{"compound": "GaAl₅Sb₂As₄", "space_group": "No. 115", "method": "DD-r2SCANH with spin-orbit coupling", "DD-r2SCANH minimum direct gap minus fundamental gap [eV]": 0.03}
{"compound": "CsBr₃ (cesium tribromide)", "space_group": "No. 62", "method": "r2SCAN+rVV10", "formation enthalpy [eV atom⁻¹]": -1.10, "experimental value": "formation enthalpy = -1.121 eV/atom (298.15 K, National Bureau of Standards evaluation of measurements)"}
{"compound": "Sr₂Ni₄AlGe₃", "space_group": "No. 115", "method": "DFT-r2SCAN", "worst-axis ρ_0λ [×10⁻¹⁶ Ω m²]": 24.9}
{"compound": "Sr₂ZnCoO₄", "space_group": "No. 26", "method": "DFT-HSE06", "maximum on-site magnetic moment [μ_B]": 2.43, "magnetisation μ_0M [T]": 0.00, "energy advantage of parallel spin alignment over the best alternative arrangement [meV per magnetic atom]": -73}
{"compound": "Y₂Ga₃Si", "space_group": "No. 25", "method": "DFT-r2SCAN", "elastic modulus c44 [GPa]": 71.9, "elastic modulus c55 [GPa]": 65.4, "elastic modulus c66 [GPa]": 66.4}
{"compound": "U₂O₃Br₄", "space_group": "No. 12", "method": "r2SCAN+rVV10", "exfoliation energy normalised by in-plane area [meV/Å^2]": 11.3, "E_exf [meV atom⁻¹]": 39, "ionization potential (IP) of the isolated layer [eV]": 7.12}
{"compound": "NbMo₂Rh", "space_group": "No. 40", "method": "DFT-PBEsol", "min. optical phonon freq. at Γ (imag. as negative) [cm-1]": 46.57}
{"compound": "PdGeF₆", "space_group": "No. 148", "method": "DFT-r2SCAN", "NN Ge–F separation [angstrom]": 1.80, "NN Pd–F separation [angstrom]": 2.18}